Compound, Symmetry, System, observed, Functional, Remark, Result
perovskite SmMnO3, -, -, -, HSE06, 4f levels left out, computed minimum direct band gap 2.88 eV
cubic LiMgPdH6, "F-43m, cubic", -, -, r²SCAN, -, net magnetization 0.0 Bohr magnetons per atom
TaTiMo, P3m1, -, -, AM05, doubtful, Fermi-surface average of v_F 3.227 10⁵ m/s
iron pyrite (FeS2), -, -, -, PBE, doubtful, direction-averaged hole mass m_h (harmonic mean) 5.789 m_e
zinc-blende BP, F-43m, -, "BP (F-43m): smallest direct gap = 4.25 eV (film, photo- and electroreflectance)", HSE06@PBE, -, computed direct band gap 4.326 eV
alpha-GeTe, -, +0.75% biaxial strain in the (0001) plane, "unstrained GeTe (rhombohedral, R3m): bulk modulus = 38.7 GPa (ceramic, 300 K, derived from ultrasonic sound velocities)", PBEsol, -, bulk elastic modulus 43 GPa
monoclinic Cr2VO6, "Cm, monoclinic", -, -, HSE06, -, electronic band gap at the HSE06 level 0.73 eV
hexagonal diamond Si, -, -, -, MEAM (force field), -, energy relative to the diamond cubic phase 2.55 meV atom⁻¹
tetragonal RbPd4Ge3, "P4/mmm, tetragonal", -, -, r²SCAN, -, ΔE_f -0.3 eV/atom
tetragonal Ti2NbC2N, "I4mm, tetragonal", -, -, PBEsol, -, "lowest optical phonon frequency at Γ (imaginary shown as negative) 210.2 cm-1; phonon-induced electrical resistivity parallel to the basal plane at 300 K 19.62 μΩ·cm; ρ_c (phonon-limited, 300 K) 19.72 μΩ·cm; electron-phonon coupling parameter 0.633; mean free path of electrons at 300 K 4.797 nm"
tetragonal ReNF3, "I-4, tetragonal", -, -, r²SCAN+rVV10, -, average volume per atom 14 A^3/atom
monoclinic PbWO4, "P2/c, monoclinic", -, PbWO4 (I41/a): density = 8.235 g/cm³ (powder), r²SCAN+rVV10, -, crystal density 8.49 g/cm3; energy above the lowest-energy combination of other phases 32 meV atom⁻¹; atomisation energy per atom 5.89 eV/atom
triclinic K6Ni5Mn6O21(O2), "P1, triclinic", -, -, r²SCAN+U, -, crystal density 4.01 g/cm3
cubic BaCeO3, -, -, "BaCeO3 (perovskite, Pnma): band gap = 3.2 eV", HSE06, -, computed minimum direct band gap 4.49 eV
double perovskite Ba2MgTeO6, -, -, -, r²SCAN, -, computed minimum direct band gap 2.91 eV
cubic NaLi2Sb, "Fm-3m, cubic", -, -, "HSE06, of the electrons alone, at long wavelengths", -, n_max − n_min 0.000; index of refraction 2.830
fergusonite LaNbO4, -, -, volume = 13.95 Å³/atom (diffraction), PBE, -, average volume per atom 14 A^3/atom
trigonal Cu2Al3, "P-3m1, trigonal", +1% biaxial strain in the (0001) plane, -, rVV10, -, average volume per atom 15 A^3/atom
MnOsAs, P-62m, -, -, PBE, -, maximum local magnetic moment 3.43 μ_B; saturation magnetic polarisation J_s 0.00 T; magnitude of the spin polarization at the Fermi level 0.0 %; energetic preference for ferromagnetism over the lowest-lying alternative ordering -20 meV per magnetic atom
rhombohedral Ca2N, "R-3m, rhombohedral", -0.75% biaxial strain in the (0001) plane, -, PET-OMAD-S (machine-learned potential), -, lowest optical phonon frequency at Γ (imaginary shown as negative) 179.7 cm-1
tetragonal La2Pt3Ge5, "P4/nmm, tetragonal", -, -, r²SCAN, -, average volume per atom 20 A^3/atom
orthorhombic BaPb2S3, "Cmcm, orthorhombic", -, -, r²SCAN+rVV10, -, average volume per atom 28 A^3/atom
orthorhombic KBaSb, "Pnma, orthorhombic", -, -, r²SCAN+rVV10, -, ΔE_f -1.0 eV/atom
cubic LaIr (1 1 0), "Pm-3m, cubic", -, -, PBE, -, surface energy σ 0.8 J m⁻²